DFT results

r2SCAN+rVV10 predicts that orthorhombic BiCs2Sb2 (Fmmm, no. 69) has an electrons per atom (filled shells, Sb 5s) of 1.7, a band centre from the valence band top (filled shells, Sb 5s) of -8.99 eV, an electrons per atom (filled shells, Sb 5p) of 3.7 and a band centre from the valence band top (filled shells, Sb 5p) of -2.22 eV. r²SCAN predicts that monoclinic Al2Ba3O8Sc (C2/m, no. 12) has a shear modulus of 59.7 GPa, a Young's modulus of 150 GPa, a Poisson ratio of 0.26, a density of 5.05 g/cm³, a hydrostatic bulk modulus of 103 GPa and a universal anisotropy index of 0.55. PET-MAD-S 1.6 (machine-learned potential) gives rhombohedral Mg6O7Zn (R-3m, no. 166) a lowest optical phonon at the zone centre (negative if imaginary) of 93.84 cm⁻¹, a mean lattice thermal conductivity at 300 K of 14.79 W/(m K), a lattice thermal conductivity across the c axis at 300 K of 17.72 W/(m K), a lattice thermal conductivity along the c axis at 300 K of 8.938 W/(m K) and a mean lattice thermal conductivity at 300 K with a single isotope of each element of 15.71 W/(m K). r²SCAN gives monoclinic Ge2PtSr2 (C2/m, no. 12) a nearest neighbours (Pt–Ge) of 2.52 Å and a nearest neighbours (Sr–Ge) of 3.21 Å. r²SCAN predicts that orthorhombic CrNi3S2Se2 (Cmm2, no. 35) has a magnetisation of 0.14 T and a spin polarisation at Fermi level of -70 %. r²SCAN predicts that tetragonal GeSn3 (P-4m2, no. 115) has a states at the Fermi level per eV per atom of its element (Sn 5s) of 0.005, a states at the Fermi level per eV per atom of its element (Sn 5p) of 0.036, a states at the Fermi level per eV per atom of its element (Ge 4s) of 0.011 and a states at the Fermi level per eV per atom of its element (Ge 4p) of 0.034. r2SCAN+U shifted to the HSE06 gap gives trigonal MgMnO6Te (P312, no. 149) a refractive index at 589 nm (across c) of 2.21 and a refractive index at 589 nm (along c) of 2.00. HSE12s gives tetragonal AgZnZr2 (P4/mmm, no. 123) a lowest optical phonon at the zone centre (negative if imaginary) of 100.9 cm⁻¹. MGGAC gives monoclinic GeMoO2 (C2/m, no. 12) (-2% biaxial strain parallel to (010)) a calculated band gap of 0.00 eV. SG4 gives cubic Ga3InSb4 (P-43m, no. 215) a shear modulus (Hill average) of 24.79 GPa, a Young's modulus (Hill average) of 63.67 GPa, an elastic constant C11 of 72.92 GPa, an elastic constant C12 of 37.26 GPa, an elastic constant C44 of 30.92 GPa and a Poisson's ratio (Hill average) of 0.284. r²SCAN gives La2Pt4B (P21/m) a mean interband ε2 from 800 to 2500 nm of 35. r²SCAN gives orthorhombic Cs4Mo5O22P2 (C222_1, no. 20) a volume of 18.8 Å³/atom. In experiments on Cs4Mo5O22P2 (C2221), the volume is 18.24 Å³/atom (296 K, diffraction). r2SCAN+rVV10 gives orthorhombic MoO3(100) covered by orthorhombic ScGe2(010) (remark: this method failed a lab check: work of separation) a work of separation of 2.31 J/m². r2SCAN+D3(BJ) predicts that trigonal CdTe4Zn3 (P3m1, no. 156) has a volume of 29.6 Å³/atom. r²SCAN gives orthorhombic AuNaO2 (Cmcm, no. 63) an isochoric specific heat at 298 K of 0.322 J/(g K). r2SCAN+rVV10 predicts that trigonal CsHKP (P3m1, no. 156) has a mean electron effective mass of 0.35 m_e. r2SCAN+D3 gives wurtzite-stannite Cu2MgS4Si a volume of 18.3 Å³/atom. As measured, it has a volume of 18.83 Å³/atom (293 K, diffraction). r²SCAN gives hexagonal BrCs3Mo2O7 (P6_3/mmc, no. 194) an energy above hull of 0.0 meV/atom, a cohesive energy of 4.88 eV/atom and a density of 4.37 g/cm³. DFT-LDA gives trigonal BrClH2O2Sr2 (P3m1, no. 156) a volume of 17.8 Å³/atom. HSE predicts that Re on W's site next to a vacancy of W in 2H-WS2 (P63/mmc) (remark: the donor level of Re_W is probably too deep) has a binding energy (positive if they attract) (Re_W(+1) + v_W(-1) → Re_W–v_W(0)) of 0.53 eV, a binding energy (positive if they attract) (Re_W(+1) + v_W(-2) → Re_W–v_W(-1)) of 1.21 eV and a binding energy (positive if they attract) (Re_W(0) + v_W(-2) → Re_W–v_W(-2)) of 1.35 eV. GGA-PBE predicts that sphene (CaO5SiTi) (C2/c, no. 15) has a lattice constant a of 6.663 Å, a lattice constant b of 8.758 Å, a lattice constant c of 7.121 Å and a cell angle β of 114.09 degrees. r²SCAN gives cubic Mo5V3 (Im-3m, no. 229) an electron-phonon coupling constant λ of 0.268 and an electrons' mean free path at 300 K of 14.85 nm. r²SCAN predicts that orthorhombic Cr4Si3 (I222, no. 23) has a density of 5.36 g/cm³, an energy above competing phases of 105 meV/atom, a cohesive energy of 4.11 eV/atom and a states at Fermi level of 0.56 per eV per atom. vdW-DF-cx predicts that orthorhombic AgAu3 (Pmm2, no. 25) (1.5 GPa) has a volume of 16.9 Å³/atom. dielectric-dependent hybrid r2SCAN gives SrZrO3 (Pnma) a calculated band gap with spin-orbit coupling of 6.33 eV. r2SCAN+U gives Sr2LaMoO6 (C2/m) an energy above hull of 56 meV/atom and a density of 5.59 g/cm³. r2SCAN with HSE06 band edges gives a Pm_Hg center in orthorhombic BeHgSe2 (Pna2_1, no. 33) (growth conditions giving the lowest defect formation energy) a formation energy with Fermi level at valence band top (charge +1) of 0.31 eV and a formation energy with Fermi level at valence band top (charge -1) of 3.90 eV. r²SCAN gives trigonal CaLaP2Pt2 (P-3m1, no. 164) an electrons per atom (filled shells, La 5d) of 2.0, a band centre from the Fermi level (filled shells, La 5d) of -3.20 eV, an electrons per atom (filled shells, La 4f) of 0.2, a band centre from the Fermi level (filled shells, La 4f) of -2.09 eV, an electrons per atom (filled shells, Pt 5d) of 9.1 and a band centre from the Fermi level (filled shells, Pt 5d) of -3.60 eV. r²SCAN gives cubic GeV6W (Pm-3, no. 200) an absorption of a small sphere in water (400 to 700 nm) of 11 μm²/μm³ and an absorption of a small sphere in water (700 to 1350 nm) of 3.4 μm²/μm³. HSE predicts that orthorhombic Ir4P4Pu3 (Immm, no. 71) has a calculated band gap of 0.00 eV. r2SCAN + SOC gives n-type conduction in orthorhombic Ge2Mo (remark: The undoped crystal's own electrons and holes change the coefficient by 10 μV/K or more up to 10²⁰ per cm³ at 300 K, up to 10²⁰ at 600 K and up to 10²¹ at 900 K, and the second set's often at heavier doping and lower temperature too. Those values, of which some even have their sign reversed, hang on the overlap, and on giving electrons and holes the same relaxation time) a highest power factor over relaxation time (300 K) of 3.2 ×10¹⁰ W/(m K² s), a highest power factor over relaxation time (600 K) of 9.5 ×10¹⁰ W/(m K² s) and a highest power factor over relaxation time (900 K) of 16 ×10¹⁰ W/(m K² s). r2SCAN+rVV10 predicts that monoclinic Bi2In4Sn3 (C2/m, no. 12) has a reflectance (450 nm) of 80 %, a reflectance (550 nm) of 80 %, a reflectance (633 nm) of 81 % and a reflectance (650 nm) of 81 %.